Formula; Symmetry; System; experimental value; Theory; Cell volume per atom [Å^3/atom]
SrCu9Al4; I4/mcm; -; -; DFT-r2SCAN; 14
Cs₃TlF₆; I4/mmm, no. 139; -; volume 22.22 Å³/atom (diffraction); DFT-r2SCAN; 24
ordered CdTe₀.₂S₀.₈; I4̄m2, no. 119; -; -; r2SCAN+rVV10; 27
ordered Cs₁.₅Rb₁.₅Au₂I; C2/m, no. 12; -; -; DFT (LDA); 42
Yb₃Ir₄Ge₁₃; Pm3̄n, no. 223; -; -; DFT-r2SCAN; 18
Bi₂MgO₄; P2₁/c, no. 14; -; -; r2SCAN+rVV10; 15
CoC₄N₂H₄Cl₂; Cmmm, no. 65; -; volume 11.60 Å³/atom (180 K, diffraction); r2SCAN+rVV10; 11
MnCo₂Pt₅Ni₂; P2/m, no. 10; -; -; SevenNet-0 (machine-learned potential); 14
La₅Ge₈; Fdd2, no. 43; -; -; DFT-HSE06; 25
Hg₂Cd₄SeTe₅; P3m1, no. 156; -; -; DFT-PBEsol; 33
Nb₄O₅; P4₂/nmc, no. 137; biaxial ε_∥ = -1.6%, (110) plane; unstrained Nb4O5 (P42/nmc): volume 11.83 Å³/atom (diffraction); PET-OMat-S (machine-learned potential); 12
Y₅TiP₆; C2/m, no. 12; -; -; DFT-r2SCAN; 21
ZnSiBi₂; I4̄2d, no. 122; -; -; HSE06+D3; 29
Pd₆SiC₂; P6̄, no. 174; -; -; MS-B86bl; 13
LiUPuSe₄; Imma, no. 74; -; -; r2SCAN+rVV10; 29
Ba3AsN; P63/mmc; -; -; r2SCAN+rVV10; 30